Calculated properties

| formula | symmetry | case | method | result | experimental value |
|---|---|---|---|---|---|
| tellurium disulfide (TeS2) | C2, monoclinic | +3.6% biaxial strain parallel to (100), zero out-of-plane strain | r2SCAN+D3(BJ) | computed minimum direct energy gap 1.342 eV | - |
| BaCaLa2Rh | P4/mmm, tetragonal | - | DFT (r2SCAN) | spectral width of the hyperbolic regime 0.00 eV; avg. Im ε_inter for λ from 800 to 2500 nm 29 | - |
| BaSi7P10 | P1, triclinic | p-type carriers | HSE06 with spin–orbit coupling | maximum power factor divided by relaxation time at 300 K 9.3 ×10¹⁰ W/(m K² s); maximum power factor divided by relaxation time at 600 K 15 ×10¹⁰ W/(m K² s); maximum power factor divided by relaxation time at 900 K 16 ×10¹⁰ W/(m K² s) | - |
| Sr3ZnIn | Cmcm | - | DFT (r2SCAN) | (1/ρ)(dρ/dT) at 300 K 0.34 % per K; electrical resistivity at 77 K 16 micro-ohm cm; 8 nm wire resistivity at 300 K along the best of three axes 80 micro-ohm cm; current-weighted electron mean free path at 300 K 5.0 nm; Drude scattering time τ at 300 K 12 fs; electronic contribution to the thermal conductivity at 300 K (Wiedemann–Franz law) 10 W/m·K | - |
| Ba4SrAl5Ge | P-6m2, hexagonal | - | DFT (r2SCAN) | plasma frequency 2.18 eV; √⟨v_F²⟩ 5.10 ×10⁵ m/s; interconnect figure of merit ρλ 56.7 ×10⁻¹⁶ Ω m²; min. plasma freq. 1.75 eV; plasma frequency along the direction where it is highest 2.37 eV; resistivity–mean free path product along the best axis 49.5 ×10⁻¹⁶ Ω m² | - |
| KCa2InI6 | R3, rhombohedral | - | PET-MAD-S 1.6 (machine-learned potential) | atomic volume 43.7 Å3/atom | - |
| AgTiMoO6 | P1, triclinic | - | DFT (r2SCAN) | electric field gradient (EFG) Vzz at molybdenum nuclei 7.56 ×10²¹ V/m²; ηQ(Mo) 0.91; Mo NQCC (absolute value) 4.02 MHz; Mo NQR frequency ν_NQR (highest line) 1.08 MHz | - |
| Rb2KPaO4 | P2/m, monoclinic | - | r2SCAN with spin–orbit coupling | valence-band spin splitting 0.00 meV; valence-band spin-splitting coefficient α 0.00 eV Å; conduction-band spin splitting 0.00 meV; conduction-band spin-splitting coefficient α 0.00 eV Å | - |
| Ni3In2S2 | R-3m | - | DFT (r2SCAN) | computed bandgap energy 0.00 eV | - |
| Cu3SbS4 | P-43m, cubic | - | DFT (r2SCAN) | reflectance at 450 nm 27 %; reflectance at 550 nm 26 %; reflectance at 633 nm 27 %; reflectance at 650 nm 27 % | - |
| Y2Ru3Al | P6_3/mmc, hexagonal | - | DFT (r2SCAN) | ε2^inter(0.5 eV) 76; ε2^inter(0.75 eV) 56; ε2^inter(1 eV) 50; ε2^inter(1.25 eV) 41; ε2^inter(1.5 eV) 34; ε2^inter(2 eV) 21 | - |
| In4AlAs5 | Imm2 | - | mBEEF | atomic volume 27.3 Å3/atom | - |
| Ba3Si2As4 | C2/c, monoclinic | negative charge carriers (e⁻) | HSE06 with spin–orbit coupling | max. power factor/τ (Seebeck magnitude ≥ 100 μV/K, T = 300 K) 4.8 ×10¹⁰ W/(m K² s) | - |
| 1T-platinum disulfide | - | lithium at an interstitial site (Li_{i}) | r2SCAN+rVV10 with HSE06 band edges | ε(+1/0) − Ev 1.20 eV; Ec − ε(+1/0) 0.02 eV | - |
| Ni4TiS4 | I-42m | - | DFT (r2SCAN) | electric field gradient (EFG) Vzz at titanium nuclei 0.50 ×10²¹ V/m²; ηQ(Ti) 0.00; Ti NQCC (absolute value) 3.00 MHz; Ti NQR frequency ν_NQR (highest line) 0.642 MHz; electric field gradient (EFG) Vzz at sulfur nuclei -4.00 ×10²¹ V/m²; ηQ(S) 0.03 | - |
| RBBF (RbBe2(BO3)F2) | R-3c, rhombohedral | neutral vacant boron site (VB), B-rich conditions | DFT (r2SCAN) | unrelaxed E_form 12.20 eV; ΔM_net 1 Bohr magnetons | - |
| CsGaHP3O10 | C2, monoclinic | - | r2SCAN shifted to the HSE06 gap | refractive index in the long-wavelength limit 1.56; ion-clamped dielectric constant 2.42; refractive index at a wavelength of 589 nm 1.57; Δn(λ → ∞) 0.026; birefringence at 589 nm 0.027; Abbe number 82 | - |
| MnGeSe4 | P2/m, monoclinic | ferromagnetic (001) planes stacked antiferromagnetically | r2SCAN+rVV10 | magnetic moment per atom 0.00 μ_B/atom | - |
| PrCu2Sn2 | P4/nmm | (100) surface, 6.6 Å film | DFT (PBEsol) | magnetic moment per atom 0.46 μ_B/atom | - |
| HfCuGa | Immm, orthorhombic | - | DFT (r2SCAN) | density of states within about 0.2 eV of the Fermi energy 0.581 states/eV per atom; Drude plasma energy ħω_p averaged over directions 4.493 eV; ρ × λ (directional average) 12.45 10⁻¹⁶ Ω m² | - |
| SrCa2BiN | P4/mmm | Ca vacancy, in the growth that favours it most | r2SCAN+rVV10 with HSE06 band edges | defect formation enthalpy with the Fermi energy at midgap 1.57 eV | - |
| Rb2BaCaCl6 | P2_1/c, monoclinic | - | hybrid DFT (HSE06) | computed bandgap energy 6.78 eV | - |
| Ac2SeSF2 | P-3m1 | - | DFT (r2SCAN) | average electron effective mass 0.41 mₑ | - |
| Ti5Ge3 | P6_3/mcm, hexagonal | - | DFT (PBE) | unit-cell edge length a 7.584 Å; c 5.217 Å | a = 7.556, c = 5.223 Å (polycrystal, powder XRD) |